Calculated properties

Y₅N₄ (P-3m1), (01-13) face; r2SCAN; specific surface energy: 1.04 J/m^2
InNbF₆ (R-3); r2SCAN (remark: without LO-TO splitting); highest-frequency Γ mode without LO–TO splitting: 658 cm⁻¹
La₅Co₂Sb (I4/mcm); r2SCAN; La 5d contribution to N(EF) in states per eV per La atom: 0.46; La 4f contribution to N(EF) in states per eV per La atom: 0.049; Co 3d contribution to N(EF) in states per eV per Co atom: 0.22; Sb 5s contribution to N(EF) in states per eV per Sb atom: 0.014; Sb 5p contribution to N(EF) in states per eV per Sb atom: 0.097
TlTaS₃ (Pnma), on the r2SCAN structure; r²SCANh; theoretical smallest valence-to-conduction band separation at the same k-point: 1.21 eV; vs measured: band gap = 0.78 eV (chain structure of edge-sharing double octahedra, powder, optical measurement)
TiFeIn₅ (P4/mmm); r2SCAN; electron occupation of the 3d subshell per titanium atom: 3.0; centre of gravity of the occupied Ti 3d states with respect to the Fermi energy: -1.57 eV; electron occupation of the 3d subshell per iron atom: 6.9; centre of gravity of the occupied Fe 3d states with respect to the Fermi energy: -2.55 eV; electron occupation of the 5s subshell per indium atom: 1.1; centre of gravity of the occupied In 5s states with respect to the Fermi energy: -6.18 eV
Bi₁₀Te₃ (R-3m); r²SCAN+D4; elongation of the Wulff polyhedron: 1; ECS flatness: 2.17; relative area of the most exposed facet family in the Wulff construction: 44 %; weighted surface energy γ̄ (Wulff shape): 0.33 J/m^2; formation energy E_f of 5 nm NPs: 0.003 eV per atom; equilibrium crystal shape (ECS) sphericity Ψ: 0.82
Y2WO6 (P212121), Nb on W's site; r²SCAN with HSE06 band edges; number of unpaired electrons in the +2 charge state: 1; number of unpaired electrons in the +1 charge state: 0.00; number of unpaired electrons in the 0 charge state: 1; number of unpaired electrons in the -1 charge state: 0.00
Y₄Ge₃S₁₂ (R3c); r2SCAN; ΔE_hull: 20 meV atom⁻¹; E_coh per atom: 4.78 eV per atom; mass density: 3.86 g/cm3